DFT results

r2SCAN run on Ba8Pt4Sc3O18 (Pm-3m) finished: volume = 16.6 Å³ per atom
r2SCAN+U run on Cs2Np2O7 (C2/m) finished: volume = 19.4 Å³ per atom
r2SCAN run on Ca3B7C11 (Amm2) finished: volume = 11.5 Å³ per atom
PBEsol run on Sr5ZnO6 (C2/m) finished: volume = 15.7 Å³ per atom
r2SCAN run on Ba2PuO6 (C2/m) finished: volume = 17.6 Å³ per atom
BEEF-vdW run on NiAs-type TiSb finished: volume = 22.3 Å³ per atom [expt.: volume = 22.91 Å³/atom (diffraction)]
r2SCAN+rVV10 run on Na2Bi4O7 (C2/c) finished: volume = 18.1 Å³ per atom
r2SCAN+U run on Cs2LiCeF6 (Fm-3m) finished: volume = 17.9 Å³ per atom
r2SCAN+rVV10 run on Mn2SiTe4 (Pccm) finished: volume = 31.3 Å³ per atom
GFN1-xTB (tight binding) run on Ti (P6/mmm), -1.5% uniaxial strain along [0001] finished: volume = 18.1 Å³ per atom [expt.: unstrained Ti (P63/mmc): volume = 17.64 Å³/atom (diffraction)]
r2SCAN run on Ba2Au3Zn4In (P-4m2) finished: volume = 23.2 Å³ per atom
r2SCAN run on Sm3Ru4Ge13 (Pm-3n) finished: volume = 18.5 Å³ per atom [expt.: volume = 18.32 Å³/atom (diffraction)]
LDA run on Nb3W2Mo (Amm2) finished: volume = 16.2 Å³ per atom
rev-vdW-DF2 run on 1T-TiTe2 (P-3m1) finished: volume = 26.5 Å³ per atom [expt.: volume = 26.76 Å³/atom (diffraction)]
r2SCAN+U run on Ba2Cu7(AsO4)6 (P-1) finished: volume = 12.9 Å³ per atom [expt.: volume = 12.82 Å³/atom (diffraction)]
r2SCAN+rVV10 run on NaH4I (Immm) finished: volume = 20.6 Å³ per atom